DFT results

crystal, symmetry, system, method, remark, result, measured
RuRb2O2Cl4, No. 139, -, r2SCAN+D3(BJ), without LO-TO splitting, highest optical phonon frequency at Γ 909 cm^-1, -
RhRu2ScC, No. 123, -, r²SCAN, -, compression modulus 248 GPa, -
Tl3Er2SbS6, C2/m, -, r2SCAN+rVV10, -, me* 0.27 mₑ, -
palladium dioxide (PdO2), No. 164, -, r2SCAN with spin–orbit coupling, -, valence-band spin-splitting energy 0.00 meV; spin-splitting coefficient αVB 0.00 eV Å; CB spin splitting 0.00 meV; spin-splitting coefficient α for conduction electrons 0.00 eV Å, -
GaLiK2F6, No. 225, Ga antisite on the Li site, r2SCAN with HSE06 band edges, further charges may be stable, charge-state transition level (2+/0) referenced to the VBM 6.03 eV; charge-state transition level (2+/0) under the CBM 3.00 eV, -
RhSn2, I4/mcm, -, r2SCAN0, -, lattice parameter along the a axis 6.408 Å; unit-cell edge length c 5.583 Å, "a = 6.41, c = 5.656 Å (diffraction)"
Co3BiO8, No. 4, -, r2SCAN+U, -, n-type DOS effective mass 7.7 mₑ; effective density of states in the conduction band at 300 K 5.4e+20 per cm³; spacing of the two lowest conduction bands in the spin channel of the CBM 0.09 eV; hole effective mass 19 mₑ; mh* (DOS) 11 mₑ; valence band effective density of states Nv at 300 K 8.6e+20 per cm³, -
2H-CuScO2, No. 194, "-3% uniaxial strain along [1-100], other dimensions held", HSE, -, calculated energy gap 3.6 eV, unstrained CuScO2 (phase not stated): optical gap 3.3 eV
VTa3Se8, No. 166, -, r2SCAN+rVV10, -, largest spin magnetic moment in an atom-centered sphere 1.87 Bohr magnetons, -
barium hexafluoroantimonate (BaSb2F12), No. 2, -, r2SCAN+rVV10, -, C24 1.2 GPa; C25 -2.3 GPa; C26 -4.4 GPa; C34 1.0 GPa; C35 -6.0 GPa; C36 3.9 GPa, -
HfRh2Si, No. 63, -, r²SCAN, -, avg. Bader vol. (Rh) 18.1 Å³; avg. Bader vol. (Hf) 12.8 Å³; avg. Bader vol. (Si) 11.5 Å³, -
WAl2O6, No. 162, -, WC, -, mean atomic volume 9 Å^3/atom, -
"a-SiLaON (39.3 at.% Si, 2.1 at.% La, 12.3 at.% O and 46.3 at.% N)", -, -, r2SCAN+rVV10, a learned potential made the glass, mass density ρm 3.200 g/cc; E-modulus 213.196 GPa; average cation coordination number 4.173; bond length (mean) 1.799 Å; E_form -1.457 eV atom⁻¹, -
C9H16B10O, No. 2, -, r2SCAN+rVV10, -, avg. Bader vol. (C) 10.0 Å³; avg. Bader vol. (H) 9.4 Å³; avg. Bader vol. (B) 5.9 Å³; avg. Bader vol. (O) 15.3 Å³, -
Fe5Co6Si, Immm, -, r²SCAN, -, modulus of rigidity (G) 120 GPa; E-modulus 300 GPa, -
Mn3Tl6Br14, No. 1, -, r2SCAN+U+rVV10, -, net magnetization 0.2 μB per atom, -
P63/mmc GaS(0001) on R-3c AlF3(0001), -, -, r2SCAN+rVV10 with HSE06 band edges, -, valence band step from AlF3 to GaS 8.36 eV; conduction band step from AlF3 to GaS -0.111 eV, -
BeSiP2, No. 122, (110) face, r²SCAN, -, surface ionisation energy 5.8 eV, -
Ga5AgCo4, No. 123, -, r²SCAN, -, electric field gradient (EFG) Vzz at silver nuclei 3.26 ×10²¹ V/m²; electric field gradient asymmetry η at the silver nucleus 0.00, -
LaScSi, P4/nmm, -, r²SCAN, -, "normalized volume derivative of the magnetic moment, (V/M)(dM/dV) 0.47; hydrostatic bulk modulus 64.7 GPa", -
Zn3SrGe2, No. 12, -, r²SCAN, -, electric field gradient (EFG) Vzz at strontium nuclei 0.64 ×10²¹ V/m²; electric field gradient asymmetry η at the strontium nucleus 0.73; Sr NQCC (absolute value) 4.74 MHz; highest NQR transition frequency for Sr 0.755 MHz, -
IrZnF6, No. 163, -, r²SCAN, -, lowest Γ-point phonon frequency excluding acoustic modes (imaginary reported as negative) 78.34 cm^-1, -
In16Co3Zr4, No. 123, -, r²SCAN, -, 4d-projected local density of states at the Fermi level per eV per zirconium atom 1.03; 3d-projected local density of states at the Fermi level per eV per cobalt atom 0.84; 5s-projected local density of states at the Fermi level per eV per indium atom 0.040; 5p-projected local density of states at the Fermi level per eV per indium atom 0.15, -
C8H11NO3S2, No. 2, -, r2SCAN+rVV10, -, C11 27.1 GPa; C12 4.6 GPa; C13 4.4 GPa; C22 17.5 GPa; C23 9.1 GPa; C33 23.2 GPa, -